Calculated properties

We ran r²SCAN on ZnNi4La (P-6m2) and found that its V/N is 15 A^3/atom. When strontium cyanate (SrC2O2N2) (P21/c) is calculated with r2SCAN+rVV10, the V/N is 12 A^3/atom. We ran PBE on USeS (Pnma) and found that its V/N is 22 A^3/atom. When SnCdEu (P63mc) is calculated with r²SCAN, the V/N is 28 A^3/atom. We ran PBEsol on rock-salt scandium antimonide (Fm-3m) and found that its V/N is 25 A^3/atom. As measured, ScSb (Fm-3m) has a volume of 25.14 Å³/atom (diffraction). We ran LDA on zinc-blende GaP (F-43m) and found that its V/N is 20 A^3/atom. When GaP (F-43m) is measured, the volume is 20.24 Å³/atom (diffraction). When Ir2Li7 (P-3m1) is calculated with r²SCAN, the V/N is 13 A^3/atom. We ran HSEsol on K2TeCl6 (P21/c) and found that its V/N is 30 A^3/atom. Experimentally, K2TeCl6 (Fm-3m) has a volume of 28.96 Å³/atom (diffraction). We ran r²SCAN on KBa2NPo (Cmcm) and found that its V/N is 34 A^3/atom. We ran PBEsol on calcium cyanamide (CaCN2) (R-3m) (-0.8% biaxial strain in the (0001) plane) and found that its V/N is 14 A^3/atom. Experimentally, unstrained CaCN2 (R-3m) has a volume of 14.54 Å³/atom (diffraction). We ran PET-OMAD-S (machine-learned potential) on WC-type molybdenum phosphide (at 2 GPa) and found that its V/N is 14 A^3/atom. Experiment gives MoP (P-6m2) at ambient pressure a volume of 14.35 Å³/atom (diffraction). When β-tin Ge (I41/amd) is calculated with r²SCAN, the V/N is 19 A^3/atom. Experiment gives Ge (Fd-3m) a volume of 22.63 Å³/atom (diffraction). When sodium hexafluoroantimonate (NaSbF6) (Fm-3m) (+1.5% uniaxial strain along [111]) is calculated with r²SCAN, the V/N is 18 A^3/atom. In the lab, unstrained NaSbF6 (Fm-3m) shows a volume of 17.13 Å³/atom (diffraction). When Li19Na9Si7O28 (P1) is calculated with r²SCAN, the V/N is 10 A^3/atom. We ran r²SCAN on Li2BaBi2 (I4/mmm) and found that its V/N is 28 A^3/atom. When cuprous oxide (Cu2O) (Pn-3m) (+1% uniaxial strain along [001]) is calculated with PET-OMat-S (machine-learned potential), the V/N is 13 A^3/atom. When unstrained Cu2O (Pn-3m) is measured, the volume is 12.96 Å³/atom (diffraction). We ran HSE06 on GaZn2CuTe4 (I-4) and found that its V/N is 28 A^3/atom. We ran PBE on Mn3VTi (P4/nmm) and found that its V/N is 12 A^3/atom. When RaBrF (P4/nmm) is calculated with r²SCAN, the V/N is 28 A^3/atom. When Sc3H2CO (R3m) is calculated with PBE, the V/N is 11 A^3/atom. When ThCuAl (P63mc) is calculated with r²SCAN, the V/N is 22 A^3/atom. We ran r2SCAN+rVV10 on SrSiN2 (Fd-3m) and found that its V/N is 14 A^3/atom. Experiment gives SrSiN2 (P21/c) a volume of 13.71 Å³/atom (150 K, diffraction). When MgZnO2 (P-6m2) (-2% biaxial strain in the (0001) plane) is calculated with LDA, the V/N is 10 A^3/atom. We ran PBE on Sn6UNa (Fm-3m) and found that its V/N is 26 A^3/atom. When c-boron phosphide (-3% biaxial strain in the (001) plane) is calculated with PET-OMat-S (machine-learned potential), the V/N is 11 A^3/atom. When unstrained BP (F-43m) is measured, the volume is 11.77 Å³/atom (diffraction). We ran r²SCAN on WMoNSi (Pmm2) and found that its V/N is 13 A^3/atom. We ran WC on sodium telluride (Na2Te) (Fm-3m) (-1.6% biaxial strain in the (001) plane) and found that its V/N is 31 A^3/atom. Experimentally, unstrained Na2Te (Fm-3m) has a volume of 32.42 Å³/atom (diffraction). We ran r2SCAN+U on FeF2 (Pbca) and found that its V/N is 11 A^3/atom. When FeF2 (P42/mnm) is measured, the volume is 12.16 Å³/atom (diffraction). When Sn3ThN (R-3m) is calculated with PBE, the V/N is 26 A^3/atom. When titanium trichloride (TiCl3) (P-1) is calculated with r2SCAN+rVV10, the V/N is 26 A^3/atom. Experiment gives TiCl3 (R-3) a volume of 24.04 Å³/atom (diffraction). We ran r2SCAN+rVV10 on Al2Zn2S5 (P3m1) and found that its V/N is 19 A^3/atom. When Bi2Mg2Sr (P-3m1) is calculated with PET-OMat-S (machine-learned potential), the V/N is 33 A^3/atom.